* omega-zirconium in P6/mmm, No. 191: DFT-r2SCAN zero-point volume expansion 0.21 % of volume, volume V at T = 300 K 23.29 Å3/atom, mass density at 300 K 6.50 g cm⁻³, static bulk modulus B0 97 GPa, K(T = 0 K) 97 GPa, K(T = 300 K) 95 GPa; vs expt.: density = 6.59 g/cm³ (ω), bulk modulus = 90 GPa (synchrotron X-ray diffraction); Zr (Im-3m): volume = 23.72 Å³/atom (diffraction)